Calculated properties

PBEsol gives Pd7PbSb2 [Fmmm, No. 69] (remark: doubtful: it relaxed to a cell whose proportions differ from the given one's by over 8%) an average DOS within approximately ±0.2 eV of the Fermi level of 0.283 states/eV per atom.
PBEsol+D3 predicts that orthorhombic lanthanum indate (remark: doubtful: it includes the strain energy of another functional's geometry) has a formation energy from the elements of -2.68 eV/atom.
r2SCAN gives Ti4W2C3As3 [C2/c, No. 15] a DOS at EF with SOC of 0.30 per eV per atom.
r2SCAN+U and HSE06 predicts that BaMnP2O7 [P-1, No. 2] has an ion-clamped dielectric constant of 2.79, an ionic dielectric constant of 6.13, a refraction index of 1.67, an optical birefringence of 0.025, a sub-gap reflectivity R of 0.063 and an electronic polarisability of 13.1 Å³ per formula unit.
r2SCAN gives Sc3Zn2Al3 [Cmcm] a density of states at the Fermi energy of 0.52 per eV per atom.
r2SCAN+rVV10 predicts that Ba2IrZn [R3m, No. 160] has a principal EFG component Vzz at the Zn site of 9.51 ×10²¹ V/m², an EFG asymmetry parameter η at the Zn site of 0.00, a magnitude of the Zn quadrupole coupling constant of 28.1 MHz and a highest zero-field quadrupole resonance frequency of the Zn nuclei of 8.42 MHz.
r2SCAN predicts that CdBeSe2 [Pmc21] has a 44 component of the elastic stiffness tensor in Voigt notation of 25.8 GPa, a 55 component of the elastic stiffness tensor in Voigt notation of 22.9 GPa and a 66 component of the elastic stiffness tensor in Voigt notation of 22.0 GPa.
r2SCAN predicts that La2MgPd4Sn3 [P-4m2, No. 115] has a reflection dip wavelength λ_dip of 440 nm and a dip reflectivity R_dip of 30 %.
PBEsol gives Fe7Pd6 [Pbam, No. 55] an average current spin polarisation with electron–phonon scattering alone of 95 %, a maximum current spin polarization in any direction (electron–phonon scattering only) of 96 %, a magnitude of the mean phonon-limited current spin polarization of 95 % and a phonon-limited electrical resistivity at room temperature in the lowest-resistivity direction of 9.23 μΩ·cm.
r2SCAN predicts that CdHg4Zn3Te8 [R3m, No. 160] (remark: without LO-TO splitting) has a highest phonon wavenumber at q = 0 (without LO–TO splitting) of 188 cm-1.
r2SCAN+rVV10 gives (C2H6OS)(CHBr3) [Cc, No. 9] a cell volume per atom of 14.2 Å3/atom. As measured, it has a volume of 15.42 Å³/atom (225 K, diffraction).
r2SCAN predicts that GdTiTaO6 [P312] (remark: the magnetic order is undecided) has a net magnetization of 0.78 μB/atom.
SevenNet-l3i5 (machine-learned potential) gives Ag8Sn3Ge [P1, No. 1] a polycrystalline shear wave velocity of 0.858 km s⁻¹ and a θD^el of 107.3 K.
PBEsol predicts that CuGaSnSe4 [I-4, No. 82] has a min. optical phonon freq. at Γ (imag. as negative) of 66.19 cm-1, an isotropic average of the lattice thermal conductivity tensor at room temperature of 4.213 W/m-K, a lattice thermal conductivity perpendicular to the c axis at room temperature of 3.976 W/m-K, a c-axis phonon thermal conductivity κph at room temperature of 4.687 W/m-K and a κl,avg (300 K, no isotope scattering) of 4.288 W/m-K.
r2SCAN+rVV10 gives RbIrCl6 [R-3m, No. 166] an energy above hull (E_hull) of 35 meV/atom, an E_coh of 3.09 eV/atom, a theoretical density of 3.91 g/cm^3 and an atomisation energy per atom including spin-orbit effects of 2.97 eV/atom.
r2SCAN gives LiAsF6 (lithium hexafluoroarsenate) [R-3, No. 148] a constant-volume specific heat capacity at 298 K of 0.783 kJ/(kg K).